Simulation summary

α-Si3N4 (P31c), +4.5% biaxial strain in the (11-20) plane | PBEsol (remark: without LO-TO splitting) | top zone-centre optical mode: 959 1/cm; vs expt.: unstrained Si3N4 (P31c): highest zone-centre phonon = 1034 cm⁻¹ (powder, Raman spectroscopy at room temperature)
TaAlN2 (P3m1) | r2SCAN (remark: without LO-TO splitting) | top zone-centre optical mode: 727 1/cm
Hf2TiVN (P4/mmm) | PBEsol (remark: without LO-TO splitting) | top zone-centre optical mode: 667 1/cm
Cr3Ir13 (Amm2) | PET-OMat-S (machine-learned potential) (remark: without LO-TO splitting) | top zone-centre optical mode: 232 1/cm